Calculated properties

- Si2GeO6 (C222), at 10 GPa: LDA (remark: doubtful) hole effective mass (harmonic mean over directions) 2.220 m0
- B1 niobium(IV) carbide: r²SCAN N(E) within ~0.2 eV of EF 0.354 states/eV per atom, avg. Fermi velocity vF 8.444 10⁵ m/s, Voigt–Reuss–Hill shear modulus 211.7 GPa, polycrystalline Young's modulus (Hill) 518.1 GPa, C11 678.2 GPa, C12 129.9 GPa [measured: shear modulus = 182 GPa, Young's modulus = 429 GPa (polycrystal, 300 K, nanoindentation), C11 = 620 GPa (rock salt, single crystal), C12 = 200 GPa (rock salt, single crystal)]